DFT results

BaAg2SiSe2S2 in C2 / r²SCAN and r²SCAN+rVV10 (remark: signs depend on the cell's orientation) / electrons' part of the Pockels coefficient (r32): -0.57 pm/V / electrons' part of the Pockels coefficient (r43): -0.54 pm/V / electrons' part of the Pockels coefficient (r12): 0.96 pm/V / electrons' part of the Pockels coefficient (r61): 0.83 pm/V / electrons' part of the Pockels coefficient (r22): 0.97 pm/V / electrons' part of the Pockels coefficient (r63): 0.12 pm/V
Ba₃B₂Ti₃O₁₂ in P-62m, +0.8% biaxial strain in the (0001) plane / r2SCAN / volume: 12.9 Å³/atom; vs observed: unstrained Ba3B2Ti3O12 (P-62m): volume = 13.03 Å³/atom (diffraction)